crystal  symmetry  system  theory  remark  result  measured
NiSeO$_3$  Pnma  -  PBE  -  E$_f$ -0.71 eV/atom  NiSeO3 (phase not stated): formation enthalpy -135.6 kcal/mol (298 K)
CsNdO2  P63/mmc  -  r2SCAN  -  mass density 6.34 g/cm^3; formation energy with respect to competing phases -66 meV per atom  CsNdO2 (β-RbScO2 type, P-6m2): density 6.28 g/cm³ (powder)
ScTiRh$_5$P$_2$  P4/mmm  wavelength: 350, thickness: 10  r2SCAN, from the optical spectrum  -  free-carrier plasma frequency ω$_p$ 3.44 eV  -
KPF$_6$  R$\bar{3}$  -  r2SCAN  -  average volume per atom 12.9 Å³/atom  KPF6 (Pa-3): volume 14.32 Å³/atom (diffraction)
NaLi$_2$Cl$_3$  Cmc2$_1$  -  r2SCAN  -  average volume per atom 22.8 Å³/atom  -
LaCrO3  R-3c  -  r2SCAN+U+rVV10  -  highest magnetic moment on any atom 2.35 μB; net magnetization 0.00 T; ferromagnetic stabilization energy relative to the lowest competing magnetic order -73 meV per magnetic atom  LaCrO3 (Pnma): ordered moment 2.45 μB (for Cr, 4.2 K)
ThPtGe  P6$_3$/mmc  -  r2SCAN  -  average volume per atom 21.9 Å³/atom  -
B$_2$NP  Cm  +0.75% uniaxial strain along [010]  r2SCAN+D3(BJ)  -  length of lattice vector a 5.733 angstrom; cell length b 2.779 angstrom; lattice parameter c 4.948 angstrom; mass density 2.866 g/cm^3; ⟨d$_{NN}$⟩ 1.618 angstrom; minimum first-shell distance around N 1.524 angstrom  -
perovskite PbRuO$_3$  Pnma  -  r2SCAN  -  magnetic moment 0.40 Bohr magnetons per atom  -
ordered AlSb$_{0.5}$As$_{0.5}$  P$\bar{4}$m2  -  RPBE  -  lowest optical phonon frequency at Γ (imaginary shown as negative) 82.01 cm⁻¹  -
ZnMn$_2$F$_6$  C2/m  -  HSE06  -  calculated VBM–CBM gap 4.22 eV  -
SrCaPb  Pnma  -  PBE  -  E$_f$ -0.59 eV/atom  -
Rb$_2$AuP  Cmcm  -  r2SCAN+rVV10  -  E$_f$ -0.56 eV/atom  -
AlBP$_2$  P3m1  -1.5% uniaxial strain along [1-100]  LDA  doubtful: the gap is so narrow that the bands may be crossed or inverted  calculated VBM–CBM gap 0.10 eV  -
bcc K  -  +2% uniaxial strain along [110], other dimensions held  PBEsol  -  λ$_{ep}$ 0.136; conduction-electron mean free path at room temperature 33.78 nm  unstrained K (Im-3m): electron–phonon coupling constant 0.11 (point-contact (transport-like) lambda, free-electron model, point-contact spectroscopy)
Bi-V  -  -  PBEsol  -  incompressibility 59 GPa  Bi (R-3m): bulk modulus 31.5 GPa (300 K)
TaVN$_2$  P$\bar{6}$m2  -  r2SCAN  without LO-TO splitting  highest optical phonon frequency at Γ 689 cm⁻¹  -
TlCrI$_3$  C2/c  -  r2SCAN  -  average volume per atom 39.0 Å³/atom  -
MgAl  Fd$\bar{3}$m  on the lattice of LiAl  PBEsol  -  ⟨d$_{NN}$⟩ 2.736 angstrom; mean Mg-site bond distance (CN = 8) 2.736 angstrom  -
Pd5Br2Cl8  Cm  -  r2SCAN+rVV10  -  magnetic moment 0.00 Bohr magnetons per atom  -
TaNiB2  Pnma  -  r2SCAN  -  root-mean-square band velocity at E$_F$ 4.17 10⁵ m/s  -
CsCd$_4$P$_3$  P4/mmm  -  HSE06  -  calculated minimum vertical gap between the valence and conduction bands 1.20 eV  -
NiAs-type PdSb  -  +3% biaxial strain in the (0001) plane, other dimensions held  PBEsol  -  ⟨d$_{NN}$⟩ 2.794 angstrom; minimum first-shell distance around Sb 2.802 angstrom; largest Sb–ligand distance in the first coordination shell 2.802 angstrom  -
V$_3$AsN  Cmcm  -  PBEsol  -  magnetic moment 0.00 Bohr magnetons per atom  -
Y$_2$GaSn$_3$  Amm2  -  r2SCAN  -  intrinsic resistivity at 300 K 26.6 μΩ-cm  -
Cr2Be3Si  Cmcm  -  r2SCAN  -  highest magnetic moment on any atom 2.09 μB; net magnetization 0.00 T; absolute value of the spin polarization at E$_F$ 0.0 %; ferromagnetic stabilization energy relative to the lowest competing magnetic order -122 meV per magnetic atom  -
Ge, doped with 10^17.9 cm⁻³ Ga, grown at 750 °C  -  -  VASP (PBEsol with hybrid band edges)  in holes, at the solubility limit  log10 of the doping limit in cm⁻³ 20.54  -
cubic perovskite CsCdF3  -  (001) biaxial strain, ε = +1%  PET-OMat-S (machine-learned potential)  -  energy relative to the unstrained structure 1.169 meV per atom; avg. in-plane stress (+ = tension) 0.962 GPa  -
Ba$_2$CaHg$_2$  P4/mbm  -  r2SCAN+rVV10  -  highest magnetic moment on any atom 0.10 μB; net magnetization 0.04 T; absolute value of the spin polarization at E$_F$ 7 %  -
ordered K$_{0.5}$Na$_{0.5}$AsH$_2$  C2  -  r2SCAN+rVV10  -  E$_f$ -0.25 eV/atom  -
ScMoSi  P4/nmm  -  PBEsol  -  E$_f$ -0.61 eV/atom  -
C  -  two-dimensional (2D) nanosheet, two layers, parallel, C over C  SCC-DFTB+LJ (tight binding)  doubtful: it includes the strain energy of another functional's geometry  bilayer E$_{bind}$ per unit area 0.441 J m-2  -